Simulation summary

L10 PdCu (space group P4/mmm); PET-OMAD-S (machine-learned potential); Hill-averaged shear modulus GH: 47.66 GPa; E_Hill: 130.6 GPa; highest Γ-point phonon frequency of the simulation cell: 239.3 cm⁻¹; Voigt-Reuss-Hill Poisson ratio ν_VRH: 0.370
V2InTlO6 (space group R3); PET-OMat-S (machine-learned potential); Hill-averaged shear modulus GH: 4.22 GPa; E_Hill: 10.93 GPa; highest Γ-point phonon frequency of the simulation cell: 927.3 cm⁻¹; E_mix (ref. InVO3 and TlVO3, both R-3): -17.08 meV atom⁻¹
diamond cubic Si (space group Fd-3m); PET-OMAD-S (machine-learned potential); Hill-averaged shear modulus GH: 50.73 GPa; E_Hill: 127.6 GPa; C11: 137.4 GPa; C12: 63.01 GPa; C44: 62.43 GPa; Voigt-Reuss-Hill Poisson ratio ν_VRH: 0.258; vs lab value: shear modulus = 66.2 GPa, Young's modulus = 169 GPa (single crystal, bulk crystal), C11 = 166 GPa (cubic, single crystal, 298 K), C12 = 64 GPa (single crystal, 300 K), C44 = 79 GPa (298 K), Poisson's ratio = 0.28 (298 K)
Rb4ClF3 (space group Pm-3m); DFT (PBE); Hill-averaged shear modulus GH: 10.82 GPa; E_Hill: 27.46 GPa; highest Γ-point phonon frequency of the simulation cell: 201.9 cm⁻¹; E_mix (ref. RbCl and RbF, both Fm-3m): 79.94 meV atom⁻¹; Voigt-Reuss-Hill Poisson ratio ν_VRH: 0.269; polycrystalline longitudinal sound velocity: 3.272 km s⁻¹
inverse perovskite InTi3C; PET-OMAD-S (machine-learned potential); Hill-averaged shear modulus GH: 79.04 GPa; E_Hill: 201.0 GPa; C11: 283.4 GPa; C12: 78.38 GPa; C44: 66.37 GPa; Voigt-Reuss-Hill Poisson ratio ν_VRH: 0.272
TaHf3C4 (space group Pm-3m); PET-OMAD-S (machine-learned potential); Hill-averaged shear modulus GH: 171.6 GPa; E_Hill: 420.1 GPa; highest Γ-point phonon frequency of the simulation cell: 593.0 cm⁻¹; E_mix (ref. TaC and HfC, both Fm-3m): -36.41 meV atom⁻¹; Voigt-Reuss-Hill Poisson ratio ν_VRH: 0.224; polycrystalline longitudinal sound velocity: 6.003 km s⁻¹
NbZr2CN2 (space group I4mm); SevenNet-l3i5 (machine-learned potential); Hill-averaged shear modulus GH: 123.1 GPa; E_Hill: 318.2 GPa; C11: 411.1 GPa; C12: 213.3 GPa; C13: 142.6 GPa; C33: 480.3 GPa
zincblende AlAs (space group F-43m), under uniaxial strain of -3% in the [110] direction; DFT (PBEsol); Hill-averaged shear modulus GH: 39.47 GPa; E_Hill: 101.1 GPa; strain energy: 7.197 meV atom⁻¹; uniaxial normal stress (compression negative): -3.377 GPa; Voigt-Reuss-Hill Poisson ratio ν_VRH: 0.281; vs lab value: unstrained AlAs (F-43m): shear modulus = 44 GPa, Young's modulus = 116 GPa, Poisson's ratio = 0.27
B2 RhAl (space group Pm-3m), at 1.5 GPa; PET-OMAD-S (machine-learned potential); Hill-averaged shear modulus GH: 101.9 GPa; E_Hill: 260.8 GPa; C11: 309.0 GPa; C12: 141.1 GPa; C44: 116.0 GPa; Voigt-Reuss-Hill Poisson ratio ν_VRH: 0.279
HgCs2O2 (space group I4/mmm); DFT (PBEsol); Hill-averaged shear modulus GH: 9.39 GPa; E_Hill: 24.98 GPa; C11: 29.42 GPa; C12: 16.17 GPa; C13: 21.57 GPa
WVC2 (space group P-3m1); MACE-MPA-0 (machine-learned potential); Hill-averaged shear modulus GH: 212.3 GPa; E_Hill: 547.1 GPa; C11: 694.8 GPa; C12: 303.8 GPa; C13: 272.8 GPa; C33: 792.6 GPa
InBi4SbTe9 (space group Cm); MACE-MPA-0+D3(BJ) (machine-learned potential); Hill-averaged shear modulus GH: 16.57 GPa; E_Hill: 43.21 GPa
InB3N4 (space group P-43m); PET-OMat-S (machine-learned potential); Hill-averaged shear modulus GH: 119.5 GPa; E_Hill: 310.0 GPa; C11: 410.1 GPa; C12: 176.0 GPa; C44: 121.2 GPa; Voigt-Reuss-Hill Poisson ratio ν_VRH: 0.297
SnTiMg4O8 (space group P2/m); MACE-MPA-0+D3(BJ) (machine-learned potential); Hill-averaged shear modulus GH: 90.19 GPa; E_Hill: 225.2 GPa; Voigt-Reuss-Hill Poisson ratio ν_VRH: 0.249; polycrystalline longitudinal sound velocity: 7.920 km s⁻¹; transverse sound velocity vt of the polycrystalline aggregate: 4.580 km s⁻¹; θD from elastic constants: 684.6 K
HgMgSe2 (space group R3m); DFT (PBEsol); Hill-averaged shear modulus GH: 14.29 GPa; E_Hill: 39.06 GPa; C11: 75.43 GPa; C12: 41.20 GPa; C13: 33.88 GPa
ordered Na0.5Li1.5S (space group Pn-3m); PET-OMAD-S (machine-learned potential); Hill-averaged shear modulus GH: 15.32 GPa; E_Hill: 40.30 GPa; highest Γ-point phonon frequency of the simulation cell: 409.4 cm⁻¹; E_mix (ref. Li2S and Na2S, both Fm-3m): 70.90 meV atom⁻¹; Voigt-Reuss-Hill Poisson ratio ν_VRH: 0.316; polycrystalline longitudinal sound velocity: 5.774 km s⁻¹
PtZnSn2 (space group P-3m1); PET-MAD-S 1.6 (machine-learned potential); Hill-averaged shear modulus GH: 26.13 GPa; E_Hill: 70.10 GPa; C11: 100.0 GPa; C12: 62.94 GPa; C13: 44.00 GPa; C33: 167.8 GPa
Nb2WMo (space group P2/m); PET-OMat-S (machine-learned potential); Hill-averaged shear modulus GH: 59.37 GPa; E_Hill: 163.5 GPa; Voigt-Reuss-Hill Poisson ratio ν_VRH: 0.377
CuAu-ordered GaP0.5As0.5 (space group P-4m2), +0.75% biaxial strain parallel to (001); DFT (PBEsol); Hill-averaged shear modulus GH: 47.45 GPa; E_Hill: 117.4 GPa; C11: 145.2 GPa; C12: 25.91 GPa; C13: 53.27 GPa
Al3Ti (space group Pm-3m), lattice fixed to that of HfAl3; MACE-MPA-0 (machine-learned potential); Hill-averaged shear modulus GH: 46.35 GPa; E_Hill: 113.3 GPa; C11: 117.3 GPa; C12: 43.17 GPa; C44: 53.84 GPa; Voigt-Reuss-Hill Poisson ratio ν_VRH: 0.222; vs lab value: unstrained Al3Ti (tI8, I4/mmm): shear modulus = 93 GPa (polycrystal, average of single-crystal constants); unstrained Al3Ti (I4/mmm): Young's modulus = 215 GPa, Poisson's ratio = 0.16 (single crystal)
InNaO2 (space group R-3m); DFT (PBEsol); Hill-averaged shear modulus GH: 58.74 GPa; E_Hill: 147.3 GPa; C11: 222.9 GPa; C12: 76.12 GPa; C13: 45.08 GPa
ordered Cs0.5Rb1.5PdC2 (space group Cm); DFT (PBEsol); Hill-averaged shear modulus GH: 14.12 GPa; E_Hill: 37.24 GPa; highest Γ-point phonon frequency of the simulation cell: 1827 cm⁻¹; E_mix (ref. Rb2PdC2 and Cs2PdC2, both P-3m1): 2.804 meV atom⁻¹; Voigt-Reuss-Hill Poisson ratio ν_VRH: 0.319; polycrystalline longitudinal sound velocity: 3.608 km s⁻¹
B1 CsCl; DFT-LDA; Hill-averaged shear modulus GH: 7.49 GPa; E_Hill: 19.93 GPa; C11: 47.11 GPa; C12: 5.84 GPa; C44: 3.19 GPa; vs lab value: CsCl (Pm-3m): shear modulus = 10 GPa; CsCl (cubic, Pm-3m): Young's modulus = 25 GPa (293 K, polycrystal average from single-crystal data)
SrAs2O6 (space group P-31m); DFT (PBEsol); Hill-averaged shear modulus GH: 61.84 GPa; E_Hill: 158.4 GPa; C11: 277.6 GPa; C12: 109.4 GPa; C13: 57.63 GPa